Computed values

hybrid DFT (HSE06) predicts that Cs₃PaSn₂S₆ [C2/m] has a computed minimum direct band gap of 2.17 eV, a computed E_gap with SO coupling of 1.96 eV and a computed Eg^dir (with SOC) of 2.09 eV. PET-OMat-S (machine-learned potential) predicts that Nb₂MoIr [Fm3̄m] has an atomic volume of 17 Å³/atom. HSE06 + SOC gives holes in Ba3ScTe5 [P63/mcm] a S at carrier concentration 1e+18 cm⁻³ and T = 600 K of 1 μV/K, a S at carrier concentration 1e+19 cm⁻³ and T = 600 K of 1 μV/K, a S at carrier concentration 1e+20 cm⁻³ and T = 600 K of -1 μV/K and a S at carrier concentration 1e+21 cm⁻³ and T = 600 K of -1 μV/K. DFT (r2SCAN) predicts that Er₃Au₃Sb₄ [I4̄3d] has an rms atomic displacement of erbium per Cartesian direction at 298 K of 0.095 Å, an rms atomic displacement of gold per Cartesian direction at 298 K of 0.095 Å and an rms atomic displacement of antimony per Cartesian direction at 298 K of 0.084 Å. DFT (r2SCAN) predicts that YMgPt₂ [P4/mmm] has an Y 4d PDOS at EF (states/eV/Y atom) of 0.34 and a Pt 5d PDOS at EF (states/eV/Pt atom) of 0.21. r²SCAN+rVV10 gives Fr₂PbI₂Cl₂ [I4/mmm] a heat of formation of -1.7 eV atom⁻¹. r²SCAN+rVV10 predicts that C4H6CdClN2O4P [P-1] has a stiffness coefficient c44 of 11.6 GPa, a stiffness coefficient c55 of 8.9 GPa, a stiffness coefficient c66 of 20.1 GPa, a stiffness coefficient c14 of -4.1 GPa, a stiffness coefficient c15 of 10.4 GPa and a stiffness coefficient c16 of -10.6 GPa. WC predicts that Pb₅SSe₃Te [I4mm] (-2.25% uniaxial strain along [001]) has an atomic volume of 29 Å³/atom. DFT (r2SCAN) gives SmAgUO₅ [C2/m] a heat of formation of -2.8 eV atom⁻¹. DFT (r2SCAN) gives Sc4ZrIr5 [P4/mmm] a density of states at the Fermi energy of 0.34 per eV per atom. DFT (r2SCAN) predicts that Mn₃Ge [Pm3̄m] (+3% uniaxial strain along [001]) (remark: doubtful) has an energy difference ΔE with respect to the unstrained lattice of 5.010 meV per atom and a σ (uniaxial, tension positive) of 4.183 GPa. hybrid DFT (HSE06) gives a neutral Mg-on-Y antisite (14-fold site) in Mg2Y3Ag [P4/mmm] (24-atom cell) an electronic DOS in a window of about ±0.4 eV centered on the Fermi energy of 0.668 states/eV per atom. r²SCAN+U gives MgAlCrO₄ [Imma] a highest lattice vibrational frequency of 775 cm⁻¹, a frequency of the uppermost LO branch as q → 0 of 775 cm⁻¹, an average phonon frequency of 447 cm⁻¹, a Debye temperature θD from the average phonon frequency of 858 K, a width of the widest forbidden frequency range between phonon bands of 0 cm⁻¹ and an E_ZPE of 83.2 meV per atom. SevenNet-0 (machine-learned potential) predicts that La3NOSe2 [C2/m] has an isotropic shear modulus μ (Hill approximation) of 22.45 GPa, a Young's modulus E in the Hill approximation of 56.78 GPa, a highest Γ-point phonon frequency of the simulation cell of 463.8 cm⁻¹, a Poisson's ratio νH in the Hill approximation of 0.265, a longitudinal wave velocity of the polycrystalline aggregate of 3.434 km/s and a polycrystalline transverse sound velocity of 1.943 km/s. Experiment gives MgAl2O4 (Fd-3m) an electronic permittivity of 2.96 (square of refractive index). DFT (r2SCAN) predicts that MgAl₂O₄ spinel [Fd3̄m] has a wavenumber of the most intense Raman band of 409 cm⁻¹, an area percentage of the strongest Raman peak of 72, an absolute Raman scattering efficiency of the strongest line of 13 ×10⁻⁹ per cm per sr and a ⟨ε∞⟩ of 2.90. DFT (r2SCAN) predicts that ordered Ga₀.₂Al₀.₈P [Imm2] has a maximum longitudinal piezoelectric modulus e of 0.03 C m⁻², a piezoelectric coefficient d33 maximized over crystal orientation of 0.2 pC/N, a largest shear piezoelectric modulus d of 0.4 pC/N, an unsigned hydrostatic piezo coefficient dh of 0.0 pC/N, a longitudinal g_max of 2.4 mV m/N and a highest electromechanical coupling constant K² (thickness mode) of 0.0 %. DFT (r2SCAN) predicts that CaV₄CoInSi [P4/mbm] has an atomic volume of 17 Å³/atom. r²SCAN+rVV10 predicts that Cs₂TcI₆ [Fm3̄m] has an average technetium spin moment with its induced spin polarisation included of 3 μ_B. RPA+ on HSE06's orbitals gives V migration by the interstitial mechanism in SiGe (ordered zinc-blende, charge 0, unpaired electrons: 1) (remark: If the spin changes on the way, to 5 unpaired electrons, the barrier in r2SCAN could be as low as 0.89 eV; If the spin changes on the way, to 5 unpaired electrons, the barrier in HSE06 could be as low as 0.68 eV; If the spin changes on the way, to 3 unpaired electrons, the barrier in r2SCAN could be as low as 1.07 eV; If the spin changes on the way, to 3 unpaired electrons, the barrier in HSE06 could be as low as 0.86 eV) a migration energy Em for 3D transport of 1.58 eV. DFT (r2SCAN) gives SrRh₂Sb₂ [P4/nmm] a Rh–Sb nearest-neighbor distance of 2.63 Å and a Sr–Sb nearest-neighbor distance of 3.48 Å. DFT (r2SCAN) predicts that Sc₄As₃Se [Pm3̄m] has a stiffness coefficient c11 of 211 GPa, a stiffness coefficient c12 of 33.5 GPa and a stiffness coefficient c44 of 51.0 GPa. hybrid DFT (HSE06) gives TiSnPt₂S₈ [C2/m] a computed bandgap of 1.2 eV. r²SCAN+U gives PrCrO₃ [Pnma] (at 600 K) a frequency ω at which the normalized cumulative κL of 100 nm grains reaches 50% of 73 cm⁻¹ and a frequency ω at which the normalized cumulative κL of 100 nm grains reaches 90% of 309 cm⁻¹. r²SCAN+rVV10 gives Cs₃Sc₃NpSe₈ [R3̄m] a computed bandgap of 1.4 eV. In experiments on K3FeO4 (Pnma), the volume is 17.15 Å³/atom (diffraction). r²SCAN+U gives K₃FeO₄ [Pnma] an atomic volume of 17 Å³/atom. DFT (r2SCAN) gives YRh₂Cu₃ [P6/mmm] a Cu quadrupolar coupling constant CQ (absolute value) of 23.8 MHz and a highest Cu NQR frequency of 12.0 MHz. r²SCAN+rVV10 gives the cobalt monoboride (001) (Pnma)/gadolinium orthogallate (110) (Pnma) interface a shortest interatomic distance across the interface of 1.37 Å and a dipole-induced potential shift at the interface of 0.00827 eV. DFT (r2SCAN) predicts that SrLaOsO6 [P-31c] has a computed E_gap with SO coupling of 0.00 eV. PBEsol+D3(BJ) gives Ga₄TeSeS₂ [Cm] (remark: doubtful: it includes the strain energy of another functional's geometry) a heat of formation of -0.5 eV atom⁻¹. DFT (r2SCAN) gives Mn₃Co [Cmcm] a crystallographic density Dx of 7.21 g/cm³, an energy above the convex hull of competing phases of 64 meV per atom, a cohesive energy of 3.71 eV atom⁻¹ and a total DOS at the Fermi energy of 0.46 per eV per atom. optB88-vdW gives Ba₆Sr₂Pd [Fm3̄m] (remark: doubtful: it includes the strain energy of another functional's geometry) a heat of formation of -0.2 eV atom⁻¹. hybrid DFT (HSE06) gives Ba2YZrO6 [C2/m] a computed bandgap of 0.0 eV.